Simulation summary

r²SCAN+rVV10 predicts that CsK2VBr8 (P2/m) has a volume of 31.0 Å³/atom.
DFT-r2SCAN gives MgB4 (#62) a volume of 8.9 Å³/atom. As measured, it has a volume of 9.04 Å³/atom (diffraction).
WC gives rhombohedral CsGeBr3 (R3m) (remark: doubtful) a volume of 32.9 Å³/atom.
DFT-PBEsol gives BaSrRu2O6 (Imm2) (+0.75% uniaxial strain along [001]) a volume of 12.3 Å³/atom.
DFT-r2SCAN predicts that SrYNO (#123) has a volume of 15.9 Å³/atom.
r²SCAN+rVV10 predicts that FrCmS2 (#166) has a volume of 30.7 Å³/atom.
DFT-r2SCAN predicts that brookite TiO2 (#61) has a volume of 10.7 Å³/atom. Experimentally, it has a volume of 10.72 Å³/atom (diffraction).
DFT-r2SCAN gives WCu (#129) a volume of 13.7 Å³/atom.
DFT-PBEsol predicts that WMoSn (#139) (at 3 GPa) has a volume of 18.1 Å³/atom.
DFT-r2SCAN gives ScRuAl5 (#123) a volume of 16.9 Å³/atom.
r²SCAN+rVV10 predicts that Ba5Te4Se (#71) has a volume of 41.7 Å³/atom.
DFT-r2SCAN predicts that Ti5AlSb2 (I4/mcm) has a volume of 17.8 Å³/atom.
DFT-r2SCAN predicts that X1-Sm2SiO5 has a volume of 13.2 Å³/atom.
DFT-HSE06 predicts that Cs4IrS4 (#12) (+1.5% uniaxial deformation along [100]) (remark: not the ground state) has a volume of 36.6 Å³/atom.
DFT-r2SCAN predicts that TaRhNi2 (#119) has a volume of 13.0 Å³/atom.
DFT-r2SCAN gives MnFe2Zn6 (#12) a volume of 13.4 Å³/atom.
r²SCAN+U gives Al2V2O7 (#15) a volume of 11.4 Å³/atom.
DFT-r2SCAN predicts that K2NaGaAs2 (#72) has a volume of 27.3 Å³/atom. Experiment gives it a volume of 27.31 Å³/atom (diffraction).
DFT-HSE06 predicts that Ti2PtPdIn2 (#187) has a volume of 17.2 Å³/atom.
DFT-PBEsol predicts that Co7Al (Fm-3m) (-0.75% uniaxial strain along [001]) has a volume of 10.6 Å³/atom.
DFT-r2SCAN predicts that SrAg3Al2 (P6/mmm) (+1.5% uniaxial strain along [0001]) has a volume of 20.8 Å³/atom.
r²SCAN+U+rVV10 gives FeOBr (Pmmn) a volume of 18.0 Å³/atom.
DFT-r2SCAN gives Ba5MgIn2 (#140) a volume of 48.0 Å³/atom.
DFT-PBEsol predicts that CuBi2PbO6 (R3) has a volume of 13.9 Å³/atom.